Computed values

Compound & Symmetry & Case & Theory & Remark & Result & experiment \\
\hline
RbAgFe₂Br₈ & P3̄ & - & r2SCAN+U+rVV10 shifted to the HSE06 gap & - & refractive index at 589 nm (across c) 2.29; refractive index at 589 nm (along c) 2.22 & - \\
Cd₃HgSSe₂Te & Cm & - & PBEsol & - & bulk modulus 51 GPa & - \\
(110) cubic perovskite strontium zirconium trioxide surface & - & terminated by a half layer of O, with SrZrO beneath & r2SCAN & - & filled surface states above valence top 0.24 eV; tensile surface stress averaged over directions 2.1 N/m & - \\
Ca2Pd2GaAl & Ibam & - & r2SCAN & - & absorption of a small sphere in water (400 to 700 nm) 34 μm²/μm³; absorption of a small sphere in water (700 to 1350 nm) 2.9 μm²/μm³ & - \\
Ti3VSe6 & R-3 & - & r2SCAN & the magnetic order is undecided & net magnetic moment 0.10 μB/atom & - \\
chalcopyrite-type zinc tin antimonide & - & Sn(3d5/2) photoemission peak & HSE06 & - & binding energy from the valence band top 482.87 eV & - \\
CuMoO4 & P-1 & - & r2SCAN+U & - & volume 12.0 Å³/atom & volume 11.13 Å³/atom (diffraction) \\
In₄Ga₂Se₅S & P3m1 & under an applied pressure of 6 GPa & vdW-DF & - & hole mass (harmonic mean over directions) 0.193 m_e & - \\
CsInSe & P4/nmm & - & PBEsol & - & median energy of the optical transitions 3.144 eV & - \\
NdSmCl3 & C2/m & - & r2SCAN+rVV10 & - & distance to the next valence band 0.24 eV & - \\
Zn₃(PO₄)₂ (trizinc diphosphate) & P2₁/c & - & r2SCAN & - & energy above hull 8 meV/atom; cohesive energy 4.73 eV/atom; density 4.42 g/cm³ & Zn3(PO4)2 (monoclinic, C2/c): density 3.83 g/cm³ \\
C₁₈H₁₀Cl₂O₂S₂ & P1̄ & - & rVV10 & - & calculated band gap 1.24 eV & optical gap 2.08 eV (295 K, optical spectroscopy) \\
Pd₃Ag₈ & C2/m & - & r2SCAN & - & formation energy -0.07 eV/atom & - \\
SrMg₂Zn₂Sn₂ & R3̄m & - & r2SCAN & - & resistivity times mean free path along worst axis 51.1 ×10⁻¹⁶ Ω m² & - \\
KB₃O₅ (potassium triborate) & P2₁/c & - & revTPSS & - & formation energy -2.41 eV/atom & K2B6O10 (phase not stated): formation enthalpy -1107.4 kcal/mol (polycrystal, 298 K, solution calorimetry) \\
Ni₄PtZn & Cmmm & - & r2SCAN & - & site moments (Pt) 0.13 μB; site moments (Zn) -0.03 μB & - \\